Computed values

Gd$_2$CN$_2$O$_2$ [P-3m1] by DFT (PBEsol) → mass per unit volume 6.446 g/cm^3, ⟨d$_{NN}$⟩ 1.817 Å, a 3.753 Å, length of lattice vector c 8.162 Å, mean Gd-site bond distance (CN = 7) 2.397 Å; vs experiment: a = 3.781 Å (powder X-ray diffraction)
V$_2$O$_9$P$_2$ [Pnma] by r2SCAN+U → energy above the convex hull 64 meV per atom, mass per unit volume 3.13 g/cm^3
Mg$_3$PN [Pnma] by r2SCAN meta-GGA → B$_0$ 96 GPa
intermetallic ZrCd$_3$ [Pm-3m], (111) surface, 7.5 Å thick film by HSE03 → calculated E$_g$ 0.00 eV
monoclinic ZrO$_2$, Nb$_{Zr}$–Va$_{Zr}$ by HSE06 hybrid DFT (remark: v_Zr can rearrange into a lower defect) → E$_{bind}$ ((Nb$_{Zr}$-Va$_{Zr}$)′′′ from Nb$_{Zr}^{•}$ + Va$_{Zr}$′′′′, > 0 is attractive) 1.19 eV, E$_{bind}$ ((Nb$_{Zr}$-Va$_{Zr}$)′′′′ from Nb$_{Zr}^{×}$ + Va$_{Zr}$′′′′, > 0 is attractive) 0.33 eV
barium strontium magnesium fluoride Ba$_3$SrMg$_4$F$_{16}$ [Cm], conduction electrons by HSE06 + spin-orbit coupling → maximum power factor divided by relaxation time at 300 K 3.1 ×10¹⁰ W/(m K² s), maximum power factor divided by relaxation time at 600 K 8.4 ×10¹⁰ W/(m K² s), maximum power factor divided by relaxation time at 900 K 15 ×10¹⁰ W/(m K² s)
MnTeSe$_4$ [C2/m] by r2SCAN+rVV10 → bare plasma frequency ω$_{pl}$ 2.07 eV, rms electron group velocity at E$_F$ 4.13 ×10⁵ m/s, product of resistivity and mean free path 49.3 ×10⁻¹⁶ Ω m², min. plasma freq. 1.65 eV, highest plasma frequency ω$_p$ in any direction 2.35 eV, ρ$_{0λ}$ along the best axis 40.4 ×10⁻¹⁶ Ω m²
magnesium hafnium tungsten oxide MgHfWO$_6$ [P4$_2$nm], conduction electrons by HSE06 + spin-orbit coupling → Seebeck coefficient S at T = 600 K and doping concentration 1e+18 cm⁻³ -739 μV K⁻¹, Seebeck coefficient S at T = 600 K and doping concentration 1e+19 cm⁻³ -541 μV K⁻¹, Seebeck coefficient S at T = 600 K and doping concentration 1e+20 cm⁻³ -343 μV K⁻¹, Seebeck coefficient S at T = 600 K and doping concentration 1e+21 cm⁻³ -152 μV K⁻¹